Calculated properties

Formula, Space group, System, Theory, Mean atomic volume [Å³ per atom], measured
Tl2AgAl3F12, R-3m, -, DFT-r2SCAN, 13.9, -
IrLaO6Sb, "P-31c, trigonal", -, DFT-r2SCAN, 14.0, -
C6H10Cl4N4Pt, "P-1, triclinic", at a pressure of 2 GPa, r2SCAN+rVV10, 11.0, "C6H10Cl4N4Pt (P-1) at ambient pressure: volume = 12.77 Å³/atom (293 K, diffraction)"
CaSeO4 (calcium selenate), "I-4, tetragonal", -, rSCAN, 26.1, -